First-principles data

crystal	space group	system	functional	remark	result	experimental value
(11-20)-oriented AlPt2Y surface	P63/mmc	-	r2SCAN	-	work function 3.92 eV	-
L12 FePt3	Pm-3m	neutral Fe vacancy, Fe-rich	r2SCAN	-	defect formation energy 1.67 eV	-
Th2LaAs3Te	P212121	-	r2SCAN+rVV10	-	density 8.45 g/cm³; energy above competing phases 85 meV/atom; cohesive energy 5.65 eV/atom	-
ordered Hf0.2Zr0.8C	I4/mmm	-	r2SCAN	-	plasma frequency 3.06 eV; rms Fermi velocity 6.05 ×10⁵ m/s; resistivity times mean free path 34.3 ×10⁻¹⁶ Ω m²; lowest plasma frequency 3.02 eV; highest plasma frequency 3.14 eV; resistivity times mean free path along best axis 31.2 ×10⁻¹⁶ Ω m²	-
Sn2Ge3SeTe4	R3m	(11-20) surface, 6.4 Å film	rev-vdW-DF2	-	surface electron affinity 4.36 eV	-
ZrGeTe4	Cmc21	300 K	r2SCAN+rVV10	-	median speed (heat carriers along the worst direction) 1.1 km/s; median lifetime (heat carriers along the worst direction) 75 ps	-
strontium fluoride	P-62m	300 K	r2SCAN	-	lattice thermal conductivity 2.0 W/(m K); isotopically pure lattice thermal conductivity 2.0 W/(m K); lattice thermal conductivity in 100 nm grains 1.7 W/(m K); lattice thermal diffusivity 0.76 mm²/s; isochoric heat capacity 2.58 MJ/(m³ K); heat capacity weighted anharmonic linewidth percent of frequency 5.3	SrF2 (Fm-3m): thermal conductivity = 8 W/(m K) (295 K)
C13H9I4N	P-1	-	r2SCAN+rVV10	-	electrons per atom (filled shells, I 5p) 5.1; band centre from the valence band top (filled shells, I 5p) -1.43 eV	-
LaB2	P6/mmm	-	r2SCAN	-	volume 13.8 Å³/atom	-
NpInRb2Cl6	P21/c	-	r2SCAN+U	-	energy above hull 45 meV/atom; density 3.53 g/cm³	-
C7H6ClNS	P-1	-	r2SCAN+rVV10	-	field gradient Vzz (N) -5.23 ×10²¹ V/m²; field gradient's asymmetry (N) 0.39; quadrupole coupling size (N) 2.58 MHz; highest NQR line (N) 2.19 MHz; field gradient Vzz (S) 18.8 ×10²¹ V/m²; field gradient's asymmetry (S) 0.90	-
MgLiRbSe2	I-4m2	-	r2SCAN	-	static permittivity 8.6	-
NbCoSrO5	C2/c	-	r2SCAN+U	-	volume 13.6 Å³/atom	-
TaBa2N3	C2/c	-	r2SCAN	-	energy above hull 0.0 meV/atom; cohesive energy 5.72 eV/atom; density 6.79 g/cm³; formation energy with spin-orbit coupling -1.320 eV/atom	-
Ti5CoSb3	P63/mcm	-	r2SCAN	With all its spins parallel, the crystal lies 4.5 meV per spin above this order in r2SCAN, which is far less than in the model. So its spins don't follow the model, and none of these values can be relied on	mean spins with what they induce (Co) 1.3 μB	-
HfN contact to InGaP2(001)	-	-	r2SCAN	-	interface energy 0.98 J/m²	-
BiNa2Cs	Pmmn	-	r2SCAN+rVV10	-	field gradient Vzz (Cs) 3.55 ×10²¹ V/m²; field gradient's asymmetry (Cs) 0.65; quadrupole coupling size (Cs) 0.294 MHz; highest NQR line (Cs) 0.060 MHz; field gradient Vzz (Na) 1.78 ×10²¹ V/m²; field gradient's asymmetry (Na) 0.15	-
LaLi3Sb2	P-3m1	-	r2SCAN	-	lowest optical phonon at the zone centre (negative if imaginary) 86.39 cm⁻¹	-
Sr3GeO5	P4/ncc	carbon-for-oxygen substitution, 16g site at (0.08, 0.66, 0.4)	r2SCAN with HSE06 band edges	-	zero phonon line (electron capture at charge +4) 2.56 eV; relaxation energy (electron capture at charge +4) 1.44 eV; mean phonon energy (electron capture at charge +4) 76 meV; lower bound on the Huang Rhys factor (electron capture at charge +4) 18.9	-
a-Si0.66Zr0.23Zn0.11O1.89	-	-	r2SCAN with HSE06's shift	a learned potential made the glass	computed Tauc gap 5.919 eV; refractive index at 633 nm 1.656	-
rhombohedral PbNb2O6	R3m	-	r2SCAN	-	depth of the self-trapped electron's level 1.19 eV; electron self-trapping energy 0.48 eV; depth of the level of an electron self-trapped on Nb 1.19 eV	-
WRuP2	P63/mmc	-	PBEsol+DMFT	-	largest lasting moment of a d shell in the paramagnet 0.128 μB; largest instantaneous moment of a d shell 1.431 μB; mass enhancement of the quasiparticles 1.141	-
wulfenite (PbMoO4)	I41/a	wavelength: 589	HSE06 with independent particles, at 589 nm	-	refractive index at 589 nm, if that lies below the direct gap, on HSE06's bands 2.29; birefringence at 589 nm, if that lies below the direct gap, on HSE06's bands 0.093	-
Cs2WBr6	Fm-3m	(111) surface, 12.2 Å film	mBEEF	-	density of states within about 0.2 eV of the Fermi level 1.532 states/eV per atom	-